Calculated properties

crystal & space group & functional & result & measured \\
\hline
Pt2Sr2Sb & C2/c, monoclinic & r2SCAN+rVV10 & energy above hull 59 meV/atom; cohesive energy 4.78 eV/atom; states at Fermi level 0.46 per eV per atom; unenhanced Sommerfeld coefficient 5.45 mJ/(mol K²); density 9.36 g/cm³; formation energy with spin-orbit coupling -0.959 eV/atom & - \\
hexagonal NbB2 & - & PBEsol+DMFT & electronic heat capacity coefficient γ 2.607 mJ/(mol K²) & Sommerfeld coefficient 2.22 mJ/(mol K²) (roughly, below 10 K, by relaxation calorimetry, on a polycrystal) \\
IrCo & Pmmn, orthorhombic & r2SCAN meta-GGA & energy above hull 29 meV/atom; cohesive energy 5.90 eV/atom; states at Fermi level 0.79 per eV per atom; unenhanced Sommerfeld coefficient 3.72 mJ/(mol K²); density 16.28 g/cm³; formation energy with spin-orbit coupling 0.022 eV/atom & - \\
PdCuAl3 & P3m1 & r2SCAN meta-GGA & energy above hull 0.0 meV/atom; cohesive energy 4.27 eV/atom; states at Fermi level 0.18 per eV per atom; unenhanced Sommerfeld coefficient 2.15 mJ/(mol K²); density 5.45 g/cm³ & - \\
CuNiSb2 & P-3m1, trigonal & PBEsol+DMFT & electronic heat capacity coefficient γ 3.788 mJ/(mol K²) & - \\
SnNiAg & F-43m, cubic & PBEsol+DMFT & electronic heat capacity coefficient γ 4.368 mJ/(mol K²) & - \\
Zr3TiSn & P21/c & r2SCAN meta-GGA & energy above hull 73 meV/atom; cohesive energy 5.27 eV/atom; states at Fermi level 0.83 per eV per atom; unenhanced Sommerfeld coefficient 9.75 mJ/(mol K²); density 6.75 g/cm³; formation energy with spin-orbit coupling -0.266 eV/atom & - \\
CaRhN & P42/mmc & PBEsol+DMFT & electronic heat capacity coefficient γ 3.639 mJ/(mol K²) & - \\